Computed values

With PET-OMAD-S (machine-learned potential), we obtain for NiCuSb2 (space group P-3m1) a softest optical mode frequency at q = 0 (negative if unstable) of 116.5 cm-1, a linear CTE α_avg (300 K) of 14.79 ppm/K, a CTE perpendicular to c at 300 K of 15.08 ppm/K, a c-axis coefficient of thermal expansion (CTE) at 300 K of 14.20 ppm/K, a thermodynamic Grüneisen parameter γth at 300 K of 1.911 and a constant-pressure heat capacity at 300 K of 98.44 J/(mol K). Calculations on MgCd2Sn (space group No. 123) with GGA-PBEsol yield a softest optical mode frequency at q = 0 (negative if unstable) of 60.60 cm-1, a linear CTE α_avg (300 K) of 27.00 ppm/K, a thermodynamic Grüneisen parameter γth at 300 K of 2.361, a constant-pressure heat capacity at 300 K of 104.32 J/(mol K) and a S(298.15 K) of 192.60 J/(mol K). With GGA-PBEsol, we obtain for HfRuCoAl (space group No. 216) a softest optical mode frequency at q = 0 (negative if unstable) of 197.2 cm-1, a linear CTE α_avg (300 K) of 7.233 ppm/K, a thermodynamic Grüneisen parameter γth at 300 K of 1.643, a constant-pressure heat capacity at 300 K of 92.60 J/(mol K) and a S(298.15 K) of 110.64 J/(mol K). With GGA-PBEsol, we obtain for HfSiC2 (space group No. 186) a softest optical mode frequency at q = 0 (negative if unstable) of 45.58 cm-1, a linear CTE α_avg (300 K) of 2.697 ppm/K, a CTE perpendicular to c at 300 K of 5.138 ppm/K, a c-axis coefficient of thermal expansion (CTE) at 300 K of -2.184 ppm/K, a thermodynamic Grüneisen parameter γth at 300 K of 0.644 and a constant-pressure heat capacity at 300 K of 68.36 J/(mol K). Calculations on CaPdO3 (space group No. 63) with PET-OMAD-S (machine-learned potential) yield a softest optical mode frequency at q = 0 (negative if unstable) of 131.3 cm-1, a linear CTE α_avg (300 K) of 8.861 ppm/K, a thermodynamic Grüneisen parameter γth at 300 K of 1.398, a constant-pressure heat capacity at 300 K of 97.20 J/(mol K) and a S(298.15 K) of 87.35 J/(mol K). Calculations on WB2 (space group No. 166) with GGA-PBEsol yield a softest optical mode frequency at q = 0 (negative if unstable) of 412.9 cm-1, a linear CTE α_avg (300 K) of 3.979 ppm/K, a CTE perpendicular to c at 300 K of 4.091 ppm/K, a c-axis coefficient of thermal expansion (CTE) at 300 K of 3.753 ppm/K, a thermodynamic Grüneisen parameter γth at 300 K of 1.364 and a constant-pressure heat capacity at 300 K of 48.12 J/(mol K). As measured, WB2 (P63/mmc) has a linear thermal expansion coefficient of 4.2 10⁻⁶/K (along c, 300 K, high-temperature X-ray powder diffraction) and a linear thermal expansion coefficient of 3.6 10⁻⁶/K (in the basal plane, 300 K, high-temperature X-ray powder diffraction). With r²SCAN, we obtain for Mg2PtAg (space group No. 123) a softest optical mode frequency at q = 0 (negative if unstable) of 83.16 cm-1, a linear CTE α_avg (300 K) of 15.98 ppm/K, a thermodynamic Grüneisen parameter γth at 300 K of 1.856, a constant-pressure heat capacity at 300 K of 96.56 J/(mol K) and a S(298.15 K) of 141.80 J/(mol K). Calculations on half-Heusler TiCoAs with GGA-PBEsol yield a softest optical mode frequency at q = 0 (negative if unstable) of 258.1 cm-1, a mean high-frequency relative permittivity of 18.97, a linear CTE α_avg (300 K) of 7.482 ppm/K, a thermodynamic Grüneisen parameter γth at 300 K of 1.555, a constant-pressure heat capacity at 300 K of 67.56 J/(mol K) and a S(298.15 K) of 72.69 J/(mol K).